First-principles data

According to DFT-HSE06, barium copper oxide (BaCuO2) [No. 65] (uniaxial strain ε = +1.6% along [010]) has a V/N of 15.4 Å3/atom.
In the lab, Se (P21/c) at ambient pressure shows a volume of 30.13 Å³/atom (diffraction). According to rVV10, Se [No. 12] (under 2 GPa) has a V/N of 26.6 Å3/atom.
As measured, ScN (Fm-3m) has a volume of 10.94 Å³/atom (diffraction). At the DFT-r2SCAN level, rock-salt ScN shows a V/N of 11.4 Å3/atom.
According to r2SCANh, barium tungsten oxide (BaW2O6) [No. 12] has a V/N of 15.1 Å3/atom.